GGA-PBEsol run on w-indium mononitride finished: elastic constant C33 = 222 GPa, elastic constant C44 = 48.1 GPa, elastic constant C66 = 54.4 GPa; vs experiment: InN (P63mc): C33 265 GPa (film, grazing-incidence inelastic x-ray scattering), C44 55 GPa (film, grazing-incidence inelastic x-ray scattering), C66 58 GPa (film, grazing-incidence inelastic x-ray scattering)
GGA-PBEsol run on Nb2Ni3Co (R-3m) finished: elastic constant C33 = 410.9 GPa, elastic constant C44 = 109.7 GPa, Poisson's ratio (Hill average) = 0.309, longitudinal speed of sound in a polycrystal = 6.392 km/s, transverse speed of sound in a polycrystal = 3.362 km/s, elastic Debye temperature = 482.9 K
GGA-PBE run on NaCaB5O6(OH)6·5H2O (P-1, #2) finished: elastic constant C33 = 59.4 GPa, elastic constant C44 = 15.2 GPa, elastic constant C66 = 11.1 GPa
vdW-DF3-opt2 run on NaBrO3 (sodium bromate) (P213, #198) finished: elastic constant C33 = 64.4 GPa, elastic constant C44 = 17.4 GPa, elastic constant C66 = 17.4 GPa; vs experiment: C44 15 GPa (cubic, single crystal, 298 K)
vdW-DF3-opt2 run on TbB4 (terbium tetraboride) (P4/mbm, #127) finished: elastic constant C33 = 444 GPa, elastic constant C44 = 118 GPa, elastic constant C66 = 135 GPa
GGA-PBEsol run on rutile tin(IV) oxide finished: elastic constant C33 = 402.5 GPa, elastic constant C44 = 89.12 GPa, Poisson's ratio (Hill average) = 0.300, longitudinal speed of sound in a polycrystal = 6.710 km/s, transverse speed of sound in a polycrystal = 3.585 km/s, elastic Debye temperature = 517.7 K; vs experiment: C33 449 GPa (single crystal, ultrasonic pulse superposition), C44 103.1 GPa (single crystal, 300 K), Poisson's ratio 0.291 (polycrystal, 293 K), longitudinal speed of sound 7.14 km/s (rutile, polycrystal), transverse speed of sound 3.81 km/s, Debye temperature 555 K (single crystal, from elastic constants, from ultrasonic elastic constants)
GGA-PBE run on scheelite-type calcium wolframate finished: elastic constant C33 = 113 GPa, elastic constant C44 = 27.7 GPa, elastic constant C66 = 34.2 GPa; vs experiment: C33 128 GPa (single crystal, 293 K), C44 35.2 GPa (1.5 K, ultrasound velocities), C66 45.1 GPa (at 300 K)
HSE06 hybrid DFT run on ZnAl2Te4 (zinc aluminum telluride) (P-42m, #111) finished: elastic constant C33 = 54.16 GPa, elastic constant C44 = 27.97 GPa, Poisson's ratio (Hill average) = 0.246, longitudinal speed of sound in a polycrystal = 3.694 km/s, transverse speed of sound in a polycrystal = 2.144 km/s, elastic Debye temperature = 226.0 K
GGA-PBEsol run on Au4ZrHfMg2 (P4/mmm, #123) finished: elastic constant C33 = 161.7 GPa, elastic constant C44 = 57.58 GPa, Poisson's ratio (Hill average) = 0.364, longitudinal speed of sound in a polycrystal = 3.836 km/s, transverse speed of sound in a polycrystal = 1.772 km/s, elastic Debye temperature = 225.9 K
BEEF-vdW run on TaNbN (P4/nmm) finished: elastic constant C33 = 367.4 GPa, elastic constant C44 = 91.29 GPa, Poisson's ratio (Hill average) = 0.313, longitudinal speed of sound in a polycrystal = 5.747 km/s, transverse speed of sound in a polycrystal = 3.001 km/s, elastic Debye temperature = 422.0 K
HSE06 hybrid DFT run on AlPtCoTi (I-4m2, #119) finished: elastic constant C33 = 349.6 GPa, elastic constant C44 = 108.9 GPa, Poisson's ratio (Hill average) = 0.281, longitudinal speed of sound in a polycrystal = 5.879 km/s, transverse speed of sound in a polycrystal = 3.245 km/s, elastic Debye temperature = 452.5 K
HSE06 hybrid DFT run on LaZnGe (P63/mmc) finished: elastic constant C33 = 114.8 GPa, elastic constant C44 = 59.02 GPa, Poisson's ratio (Hill average) = 0.190, longitudinal speed of sound in a polycrystal = 4.822 km/s, transverse speed of sound in a polycrystal = 2.982 km/s, elastic Debye temperature = 343.0 K
OFR2 run on cubic gallium monoarsenide finished: elastic constant C33 = 116 GPa, elastic constant C44 = 57.5 GPa, elastic constant C66 = 57.5 GPa; vs experiment: C44 59.4 GPa (zinc blende, 300 K)
GGA-PBEsol run on AlIn2Sc2N5 (R3m, #160) finished: elastic constant C33 = 402.6 GPa, elastic constant C44 = 99.90 GPa, Poisson's ratio (Hill average) = 0.260, longitudinal speed of sound in a polycrystal = 7.640 km/s, transverse speed of sound in a polycrystal = 4.351 km/s, elastic Debye temperature = 644.3 K
HSE06 hybrid DFT run on InTi2C MAX phase finished: elastic constant C33 = 277 GPa, elastic constant C44 = 97.9 GPa, elastic constant C66 = 126 GPa
vdW-DF-cx run on spinel ferrous chromite finished: elastic constant C33 = 250 GPa, elastic constant C44 = 68.5 GPa, elastic constant C66 = 68.5 GPa; vs experiment: C44 117 GPa (chromite, spinel, single crystal, 298 K)
vdW-DF-cx run on β-silver monoiodide (P63mc, #186) finished: elastic constant C33 = 43.1 GPa, elastic constant C44 = 3.8 GPa, elastic constant C66 = 4.1 GPa; vs experiment: C33 35.4 GPa (β, single crystal, 298 K, constant electric field), C44 3.73 GPa (295 K), C66 3.99 GPa (wurtzite, 298 K)
MS2 run on zinc-blende indium monophosphide finished: elastic constant C33 = 96.1 GPa, elastic constant C44 = 43.1 GPa, elastic constant C66 = 43.1 GPa; vs experiment: C44 45.6 GPa (298 K)